DFT results

When LaFeF₆ (space group No. 225) (under biaxial strain of +1.6% in the (110) plane, other dimensions fixed) is calculated with HSE (remark: without LO-TO splitting), the highest phonon wavenumber at q = 0 (without LO–TO splitting) is 579 cm⁻¹.
When BiSbAlS4Br (space group Cm) (-0.8% biaxial strain in the (001) plane) is calculated with r2SCAN+D3(BJ) (remark: without LO-TO splitting), the highest phonon wavenumber at q = 0 (without LO–TO splitting) is 364 cm⁻¹.
When MoSe2 (monolayer, P63/mmc) is measured, the highest zone-centre phonon is 355.1 cm⁻¹ (monolayer, 4 K, near-resonant Raman). We ran rVV10 on 3R-molybdenum(IV) selenide (remark: without LO-TO splitting) and found that its highest phonon wavenumber at q = 0 (without LO–TO splitting) is 327 cm⁻¹.
We ran PET-OMat-S+D3(BJ) (machine-learned potential) on Al₂CS (space group No. 122) (remark: without LO-TO splitting) and found that its highest phonon wavenumber at q = 0 (without LO–TO splitting) is 768 cm⁻¹.
Experiment gives CdO (rocksalt, Fm-3m) a highest zone-centre phonon of 262 cm⁻¹ (infrared measurements). We ran r²SCAN on cadmium monoxide (CdO) (space group No. 186) (remark: without LO-TO splitting) and found that its highest phonon wavenumber at q = 0 (without LO–TO splitting) is 464 cm⁻¹.
We ran GGA-PBEsol on Na₂PbHgCl₆ (space group No. 146) (remark: without LO-TO splitting) and found that its highest phonon wavenumber at q = 0 (without LO–TO splitting) is 239 cm⁻¹.
We ran vdW-DF2 on ScNi₃B₂ (space group No. 191) (remark: without LO-TO splitting) and found that its highest phonon wavenumber at q = 0 (without LO–TO splitting) is 555 cm⁻¹.
We ran optB88-vdW on Ga4N2PAs (space group I-42m) (remark: without LO-TO splitting) and found that its highest phonon wavenumber at q = 0 (without LO–TO splitting) is 469 cm⁻¹.
When Tl2PbBe2F8 (space group R-3m) is calculated with r2SCAN+rVV10 (remark: has imaginary modes; without LO-TO splitting), the highest phonon wavenumber at q = 0 (without LO–TO splitting) is 831 cm⁻¹.
We ran HSE on CaCu₂SiS₄ (space group No. 121) (-0.8% uniaxial strain parallel to [100]) (remark: without LO-TO splitting) and found that its highest phonon wavenumber at q = 0 (without LO–TO splitting) is 523 cm⁻¹.
We ran SevenNet-0 (machine-learned potential) on AuInSSe (space group No. 24) (remark: without LO-TO splitting) and found that its highest phonon wavenumber at q = 0 (without LO–TO splitting) is 267 cm⁻¹.
When CCPSe (CuCrP₂Se₆) (space group No. 5) is calculated with r2SCAN+rVV10 (remark: without LO-TO splitting), the highest phonon wavenumber at q = 0 (without LO–TO splitting) is 490 cm⁻¹.
We ran revPBE0+SOC on NaSc₂BiO₆ (space group No. 146) (pressure: 8 GPa) (remark: without LO-TO splitting) and found that its highest phonon wavenumber at q = 0 (without LO–TO splitting) is 695 cm⁻¹.
We ran r²SCAN on PrBi2O4I (space group P4/mmm) (remark: without LO-TO splitting) and found that its highest phonon wavenumber at q = 0 (without LO–TO splitting) is 510 cm⁻¹.
We ran r2SCAN+D3(BJ) on Zr₂SSeTe₂ (space group No. 156) (remark: without LO-TO splitting) and found that its highest phonon wavenumber at q = 0 (without LO–TO splitting) is 290 cm⁻¹.
In experiments on CuBr (F-43m) at ambient pressure, the highest zone-centre phonon is 135 cm⁻¹ (77 K, inelastic neutron scattering). When gamma-copper monobromide (space group No. 216) (pressure: 0.5 GPa) is calculated with GGA-PBEsol (remark: without LO-TO splitting), the highest phonon wavenumber at q = 0 (without LO–TO splitting) is 149 cm⁻¹.
When Ca2GaSe4 (space group P21/c) is calculated with GGA-PBEsol (remark: without LO-TO splitting), the highest phonon wavenumber at q = 0 (without LO–TO splitting) is 279 cm⁻¹.
We ran r²SCAN on TiAg (space group Pmma) (remark: without LO-TO splitting) and found that its highest phonon wavenumber at q = 0 (without LO–TO splitting) is 221 cm⁻¹.
When Cu₃TaS₂Te₂ (space group No. 35) (-1.5% uniaxial strain parallel to [010]) is calculated with r²SCAN (remark: without LO-TO splitting), the highest phonon wavenumber at q = 0 (without LO–TO splitting) is 408 cm⁻¹.
We ran HSE on Mo₆ZnSi (space group No. 200) (remark: without LO-TO splitting) and found that its highest phonon wavenumber at q = 0 (without LO–TO splitting) is 327 cm⁻¹.
We ran r²SCAN on CuAgIn₂Se₂Te₂ (space group No. 1) (remark: without LO-TO splitting) and found that its highest phonon wavenumber at q = 0 (without LO–TO splitting) is 200 cm⁻¹.
We ran r2SCAN+rVV10 on BaSb2F12 (space group P-1) (remark: without LO-TO splitting) and found that its highest phonon wavenumber at q = 0 (without LO–TO splitting) is 710 cm⁻¹.
When CrPSeS₃ (space group No. 12) is calculated with r2SCAN+rVV10 (remark: without LO-TO splitting), the highest phonon wavenumber at q = 0 (without LO–TO splitting) is 585 cm⁻¹.
We ran PET-OMat-S (machine-learned potential) on BaZnGe₃ (space group No. 107) (remark: without LO-TO splitting) and found that its highest phonon wavenumber at q = 0 (without LO–TO splitting) is 177 cm⁻¹.
We ran PET-MAD-S 1.6 (machine-learned potential) on MgPd₅Hg₂ (space group No. 139) (remark: without LO-TO splitting) and found that its highest phonon wavenumber at q = 0 (without LO–TO splitting) is 252 cm⁻¹.
When FePt₂Ni (space group No. 10) is calculated with LDA (remark: without LO-TO splitting), the highest phonon wavenumber at q = 0 (without LO–TO splitting) is 266 cm⁻¹.
When Sn₃C₄Si₃ (space group No. 44) is calculated with PET-OMAD-S (machine-learned potential) (remark: without LO-TO splitting), the highest phonon wavenumber at q = 0 (without LO–TO splitting) is 875 cm⁻¹.
We ran r²SCAN on Ti₃Sn₂O₁₀ (space group No. 35) (remark: without LO-TO splitting) and found that its highest phonon wavenumber at q = 0 (without LO–TO splitting) is 790 cm⁻¹.
We ran r²SCAN on glaserite-type K₃YV₂O₈ (remark: without LO-TO splitting) and found that its highest phonon wavenumber at q = 0 (without LO–TO splitting) is 965 cm⁻¹.
When Li₄Si₂S₅O (space group No. 8) is calculated with SevenNet-0 (machine-learned potential) (remark: without LO-TO splitting), the highest phonon wavenumber at q = 0 (without LO–TO splitting) is 576 cm⁻¹.
We ran r²SCAN on Li₂(BH₄)(NH₂) (space group No. 148) (remark: without LO-TO splitting) and found that its highest phonon wavenumber at q = 0 (without LO–TO splitting) is 3492 cm⁻¹.
When C₄H₁₁NO₂Te (space group No. 31) (pressure: 1.5 GPa) is calculated with PET-OMAD-S+D3(BJ) (machine-learned potential) (remark: without LO-TO splitting), the highest phonon wavenumber at q = 0 (without LO–TO splitting) is 3104 cm⁻¹.